Crystal  Space group  Case  Functional  Remark  Theoretical energy band gap [eV]  lab value
CdMg₃S₄  Pmn2₁, orthorhombic  -  HSEsol  -  3.81  -
CuCaS₂  P4/mmm, tetragonal  -  LDA  -  0.00  -
AlGaLi₂Se₄  I4̄, tetragonal  -  HSEsol  -  3.58  -
SiSn  P6̄m2, hexagonal  ε_biax = +2.25% in the (0001) plane  PBEsol  -  0.00  -
Hf₂SrRaO₆  P4₂/mcm, tetragonal  -  HSE06  -  5.31  -
Sc2AlN3  I4/mmm  -  LDA  doubtful: the gap is so narrow that the bands may be crossed or inverted  0.08  -
Fe₂YNaO₆  Pmn2₁, orthorhombic  -  r2SCAN+U  -  0.00  -
rock-salt scandium monophosphide  Fm3̄m, cubic  at a pressure of 8 GPa  r2SCAN  -  0.00  ScP (Fm-3m) at ambient pressure: band gap 1.1 eV (p to d gap)
cubic aluminium antimonide  -  ε = +2.25% along [111], all other strain components zero  GLLB-SC  -  1.96  unstrained AlSb (sphalerite, F-43m): band gap 1.6 eV (298 K)
PdIrMn₂  P4/mmm, tetragonal  lattice parameters set to Mn₂CoPd values  revPBE  -  0.00  -
TiSe (titanium(II) selenide)  P6̄m2, hexagonal  lattice parameters set to TiS values  PBE  -  0.00  -
PtK₂P₂  Cmcm, orthorhombic  -  r2SCAN  -  1.63  -
c-boron monoarsenide  -  -  HSE06  -  1.91  band gap 1.82 eV (zincblende)
RhTaSb  Pnma, orthorhombic  -  r2SCAN  -  0.00  -
Sr2CdBr6  R-3m  -  HSE06  -  3.81  -
AgSnSe₂ (silver tin diselenide)  R3̄m, rhombohedral  -  HSEsol  -  0.00  -
RhPb4  I422  -  r2SCAN  -  0.00  -
Ca₂LiNTe  P4/mmm, tetragonal  -  HSE06  -  1.31  -
Ti3TlC  Pm-3m  -  LDA  -  0.00  -
MoWS₂Se₂  Pm, monoclinic  ε_biax = +2% in the (001) plane  HSE06  -  1.03  MoWS2Se2 (alloy, P63/mmc): optical gap 1.74 eV (nanostructure, UV-Vis absorbance)
wurtzite ZnO  P63mc  +1.2% biaxial strain in the (0001) plane  PBE  -  0.90  unstrained ZnO (P63mc): band gap 3.37 eV (powder, 10 K, photoluminescence)
NaAl(SO₄)₂ (sodium aluminium sulfate)  C2/m, monoclinic  -  HSE06  -  7.80  -
B1 calcium monotelluride  -  -  HSE06@PBE  -  2.33  optical gap 4.1 eV
GaMg₃N₃  R3m, rhombohedral  -  r2SCAN  -  1.71  -
TiPb₃O₆  P4bm, tetragonal  -  HSE06  -  2.19  -
TiLa₂O₄S  Imm2, orthorhombic  -  r2SCAN  -  3.06  -
vacancy-ordered double perovskite Rb2PtCl6  Fm-3m  -  WC  -  1.67  -
LiCu3Se3  R-3m  -  r2SCAN  -  0.00  -
MoSi2-type PdTi₂  -  ε_biax = -1.5% in the (001) plane  LDA (VWN)  -  0.00  -
InSiSe3  P-31m  -  HSE06  -  1.64  -
Ir₆FeMn₃  I4/mmm, tetragonal  -  r2SCAN  -  0.00  -
Hg₃Tl₂S₄  C2/c, monoclinic  start: r²SCAN  GW (G₀W₀@r2SCAN)  -  2.48  optical gap 2.05 eV (at an unstated temperature)